{"formula": "ordered Cs0.5K0.5Au2P", "sg": "I-4m2", "xc": "r²SCAN+rVV10 shifted to the HSE06 gap", "calculated excess of the optical onset over the energy gap [eV]": 0.01, "direct absorption edge (α = 10 μm⁻¹) [eV]": 1.67, "direct absorption coefficient at 589 nm [per μm]": 44, "ideal solar cell efficiency for a 0.5 μm thick absorber with direct absorption only [%]": 32.5}
{"formula": "NiAs-type MgTe", "sg": "P63/mmc", "xc": "DFT (LDA)", "calculated Eg^dir [eV]": 1.706, "experiment": "MgTe (F-43m): band gap = 3.6 eV"}
{"formula": "vanadium molybdenum oxide (V4Mo2O13)", "sg": "P1", "xc": "r²SCAN+U and HSE06", "remark": "signs depend on the cell's orientation", "piezoelectric coefficient d21 [pC/N]": 0.3, "piezoelectric coefficient d22 [pC/N]": -1.4, "piezoelectric coefficient d23 [pC/N]": 0.4, "piezoelectric coefficient d24 [pC/N]": 0.4, "piezoelectric coefficient d25 [pC/N]": 0.3, "piezoelectric coefficient d26 [pC/N]": -1.8}
{"formula": "C13H15N3O2", "sg": "P-1", "xc": "r²SCAN+rVV10", "number of electrons in occupied 2p states per N atom": 3.5, "band center ε_2p − E_VBM of occupied N states [eV]": -5.13}
{"formula": "C19H11BrN2O3", "sg": "P-1", "xc": "r²SCAN+rVV10", "effective mass of electrons [mₑ]": 11.00}
{"formula": "manganese iron indium oxide (Mn6FeInO2)", "sg": "Fm-3m", "xc": "SCAN", "net spin moment [μB/atom]": 2.5}
{"formula": "TaTi4Al5 intermetallic", "sg": "P4/mmm", "xc": "HISS+SOC", "calculated energy band gap [eV]": 0.0}
{"formula": "potassium lithium zirconium telluride (K2Li2ZrTe4)", "sg": "C2", "case": "point defect Y_Zr, 1 of 4 replaced", "xc": "r²SCAN+rVV10", "remark": "doubtful: it includes the strain energy of another functional's geometry", "substitution energy [eV]": 0.2}
{"formula": "Ca3Cu2O4Br2", "sg": "I4/mmm", "xc": "r²SCAN+U+rVV10", "E_hull [meV atom⁻¹]": 0.0, "ρ_calc [g/cm3]": 4.52}
{"formula": "Pd4NiAu intermetallic", "sg": "P4/mmm", "xc": "DFT-HSE06", "remark": "doubtful: the run may have ended in a false, metastable or unconverged electronic or spin state", "lowest zone-center optical phonon frequency (negative if imaginary) [1/cm]": -159.1}
{"formula": "Ca2GeB2O7(201) surface", "sg": "P-421m", "case": "top layer O, then O, O and B, from the bulk band edges", "xc": "DFT-HSE06", "surface electron affinity χ [eV]": 0.6}
{"formula": "calcium magnesium platinum oxide (Ca2MgPtO6)", "sg": "P21/c", "xc": "DFT-r2SCAN", "NN Pt–O separation [Å]": 1.95, "NN Mg–O separation [Å]": 2.03, "NN Ca–O separation [Å]": 2.32}
{"formula": "SiSe2", "sg": "P63mc", "xc": "SCAN+rVV10", "average volume per atom [Å^3/atom]": 22, "experiment": "SiSe2 (Ibam): volume = 28.28 Å³/atom (diffraction)"}
{"formula": "magnesium aluminum selenide (MgAl2Se4)", "sg": "R-3m", "case": "(0001) surface", "xc": "r²SCAN+rVV10", "surface IP [eV]": 5.2}
{"formula": "2D heterostructure GaTe/HfSSe", "xc": "r²SCAN+rVV10 with HSE06 band edges", "remark": "this method failed a lab check: barrier for holes", "VBO (bottom layer relative to the top layer) [eV]": -0.501}
{"formula": "Si(100) (Fd-3m) on a SnO(001) (P4/nmm) substrate", "xc": "r²SCAN+rVV10", "work of separation per unit area [J/m^2]": 1.42, "closest atomic contact across the interface [Å]": 2.57, "interfacial dipole [eV]": 0.928}
{"formula": "LiEu2(CN2)Br3", "sg": "Fd-3m", "case": "(100) surface, ending in half a plane of Br over Br, from the bulk band edges", "xc": "DFT-HSE06", "surface electron affinity χ [eV]": 2.0}
{"formula": "Cs2RbSbF6", "sg": "R3", "xc": "PET-MAD-S 1.6 (machine-learned potential)", "modulus of rigidity (Hill average) [GPa]": 6.41, "Young's modulus (Voigt–Reuss–Hill average) [GPa]": 17.79, "elastic stiffness c11 [GPa]": 40.34, "elastic stiffness c12 [GPa]": 26.98, "elastic stiffness c13 [GPa]": 16.80, "elastic stiffness c33 [GPa]": 36.95}
{"formula": "MgTiRhAl intermetallic", "sg": "F-43m", "xc": "WC", "ΔEf [eV/atom]": -0.6}
{"formula": "Ba2BiAs", "sg": "Cmcm", "xc": "r²SCAN+rVV10", "avg. Bader vol. (Ba) [Å^3]": 30.0, "avg. Bader vol. (Bi) [Å^3]": 47.2, "avg. Bader vol. (As) [Å^3]": 41.7}
{"formula": "ordered AgSn0.5Ge0.5As", "sg": "P1", "xc": "WC", "density of electronic states g(E) within roughly 0.2 eV on either side of the Fermi level [states/eV per atom]": 0.239}
{"formula": "thallium chromium tin bromide (TlCrSnBr6)", "sg": "P312", "xc": "r²SCAN+U+rVV10", "average volume per atom [Å^3/atom]": 34}
{"formula": "monoclinic Rb2KInF6", "case": "n-type carriers", "xc": "HSE06 + SOC", "max. power factor/τ (T = 300 K) [×10¹⁰ W/(m K² s)]": 3.1, "max. power factor/τ (T = 600 K) [×10¹⁰ W/(m K² s)]": 8.6, "max. power factor/τ (T = 900 K) [×10¹⁰ W/(m K² s)]": 16}
{"formula": "indium arsenide (InAs)", "xc": "HSE06+D3", "calculated lowest direct bandgap [eV]": 0.60, "ρ_calc [g/cm3]": 5.76, "energy above the convex hull of competing phases [meV atom⁻¹]": -219, "experiment": "band gap = 0.36 eV, density = 5.67 g/cm³ (cubic, 298 K)"}
{"formula": "silver palladium telluride (AgPd4Te8)", "sg": "F-43m", "xc": "r²SCAN+rVV10", "Ag 4d PDOS at EF (states/eV/Ag atom)": 0.099, "Pd 4d PDOS at EF (states/eV/Pd atom)": 0.33, "Te 5s PDOS at EF (states/eV/Te atom)": 0.028, "Te 5p PDOS at EF (states/eV/Te atom)": 0.63}
{"formula": "In2O3", "sg": "Pbcn", "case": "(100) surface", "xc": "DFT-r2SCAN", "γ_surf [J/m^2]": 1.3}
{"formula": "Y3NTe3", "sg": "P21/c", "xc": "r²SCAN + SOC", "undoped electrical conductivity over relaxation time along the best-conducting direction at 900 K [×10¹⁸ per Ω m s]": 0.0029, "relaxation-time-normalized conductivity at 900 K (undoped, second-highest principal value) [×10¹⁸ per Ω m s]": 0.0018, "smallest principal value of intrinsic σ/τ at 900 K [×10¹⁸ per Ω m s]": 0.0013}
{"formula": "calcium titanium oxide (CaTi2O5)", "sg": "Pmmn", "xc": "DFT-r2SCAN", "avg. Bader vol. (Ca) [Å^3]": 11.9, "avg. Bader vol. (Ti) [Å^3]": 7.7, "avg. Bader vol. (O) [Å^3]": 15.1}
{"formula": "ordered PtTa0.75Nb0.25", "sg": "I4/mmm", "xc": "DFT-PBEsol", "elastic stiffness c33 [GPa]": 457.6, "elastic stiffness c44 [GPa]": 171.6, "Voigt-Reuss-Hill Poisson ratio ν_VRH": 0.290, "longitudinal wave speed cL in a polycrystal [km/s]": 4.891, "transverse sound velocity vt of the polycrystalline aggregate [km/s]": 2.661, "Debye temperature from elastic constants [K]": 351.7}
{"formula": "Te3Se4", "sg": "C2/m", "case": "mobile holes (h⁺)", "xc": "HSE06 + SOC", "max. power factor/τ (T = 300 K) [×10¹⁰ W/(m K² s)]": 0.0084, "max. power factor/τ (T = 600 K) [×10¹⁰ W/(m K² s)]": 0.084, "max. power factor/τ (T = 900 K) [×10¹⁰ W/(m K² s)]": 0.51}
{"formula": "ordered Sn0.5Ge0.5Te", "case": "2D sheet, bilayer, parallel stacking, Sn over Te", "xc": "rev-vdW-DF2", "adhesion energy between the two layers [J/m^2]": 0.200}
{"formula": "iron iridium phosphide (FeIrP6)", "sg": "C2/m", "xc": "DFT-r2SCAN", "average volume per atom [Å^3/atom]": 15}